DFT results

r2SCAN predicts that WRu (space group Imma, No. 74) has a volume per atom of 15.1 A^3/atom.

r2SCAN+SOC predicts that Ta2MoZn (space group P4/mmm) has a volume per atom of 16.3 A^3/atom.

r2SCAN predicts that Tl2PaW3O12 (space group R-3m, No. 166) has a volume per atom of 16.4 A^3/atom.

r2SCAN+rVV10 predicts that LaSbTe3 (space group P2/c, No. 13) has a volume per atom of 32.0 A^3/atom.

PBEsol+D3(BJ) predicts that elemental chlorine (Cl) (space group I4/m, No. 87) has a volume per atom of 26.2 A^3/atom. In experiments on Cl (Cmce), the volume is 28.35 Å³/atom (100 K, diffraction).

SevenNet-0+D3(BJ) (machine-learned potential) gives AsSeF (space group P21, No. 4) a volume per atom of 20.2 A^3/atom.

r2SCAN gives Ba5SrCa2 (space group Pmc21, No. 26) a volume per atom of 58.7 A^3/atom.

rev-vdW-DF2 gives Sn5Ge3O8 (space group P4mm) a volume per atom of 16.5 A^3/atom.

SevenNet-l3i5 (machine-learned potential) gives ditantalum carbide (Ta2C) (space group Pnma, No. 62) a volume per atom of 14.1 A^3/atom. When Ta2C (P-3m1) is measured, the volume is 13.77 Å³/atom (293 K, diffraction).

r2SCAN predicts that Ag4AuZn8 (space group Pmm2, No. 25) has a volume per atom of 15.6 A^3/atom.

r2SCAN+rVV10 predicts that Ti2ReS3Se3 (space group Cm, No. 8) has a volume per atom of 20.0 A^3/atom.

MACE-MPA-0 (machine-learned potential) predicts that TaNb2W4Ru (space group R-3m, No. 166) has a volume per atom of 16.5 A^3/atom.

r2SCAN gives TlMgGaF6 (space group Imma, No. 74) a volume per atom of 14.6 A^3/atom.

r2SCAN-L predicts that Ga4SiGeTe2 (space group I-4, No. 82) has a volume per atom of 26.2 A^3/atom.

r2SCAN gives MnAl5 (space group P-62m) a volume per atom of 14.0 A^3/atom.

r2SCAN predicts that Ba4PtIn (space group P21/m, No. 11) has a volume per atom of 41.2 A^3/atom.

AM05 gives Hf3Ti2In (space group Cmmm, No. 65) a volume per atom of 19.8 A^3/atom.

r2SCAN+rVV10 gives TlOsCl5 (space group P-1, No. 2) a volume per atom of 24.6 A^3/atom.

r2SCAN+U gives Na2Mn3O7 (space group P-1) a volume per atom of 11.4 A^3/atom. In the lab, it shows a volume of 11.43 Å³/atom (diffraction).

r2SCAN gives Zr3GaN (space group Cmcm, No. 63) a volume per atom of 17.2 A^3/atom.

PBEsol gives Ca2InAgTe4 (space group P2/m, No. 10) a volume per atom of 29.0 A^3/atom.

PBEsol predicts that Mn3PtPd2 (space group P4/mmm) (remark: not the ground state) has a volume per atom of 14.4 A^3/atom.

SCAN gives strontium magnesium tetrafluoride (SrMgF4) (space group P21, No. 4) a volume per atom of 13.0 A^3/atom. In the lab, it shows a volume of 13.31 Å³/atom (298 K, diffraction).

rev-vdW-DF2 predicts that In2Al2STe3 (space group P3m1, No. 156) ((0001) biaxial strain, ε = +1%) has a volume per atom of 31.8 A^3/atom.